Calculated properties

Formula  Space group  System  Theory  Remark  Result  measured
HfPtSe3Te  Pm  sheet, 1 layer  PBE+D3(BJ)  -  cleaving energy 0.49 J/m^2  -
CaB<sub>2</sub>O<sub>4</sub>(I)  -  compare: structure  PBEsol  -  V<sub>PBEsol</sub> 10.93 A^3/atom; E<sub>f</sub> (PBEsol) -2.760 eV per atom  volume = 10.98 Å³/atom (diffraction), formation enthalpy = -2077 kJ/mol (298 K)
WMnB<sub>2</sub>  I-4m2  -  r²SCAN  the magnetic order is undecided  net magnetization 0.00 Bohr magnetons per atom  -
MnF<sub>4</sub>  I-42d  -  Slack's formula on r2SCAN+U's elastic constants  -  lattice thermal conductivity at 300 K from the Slack model 0.3 W/mK  -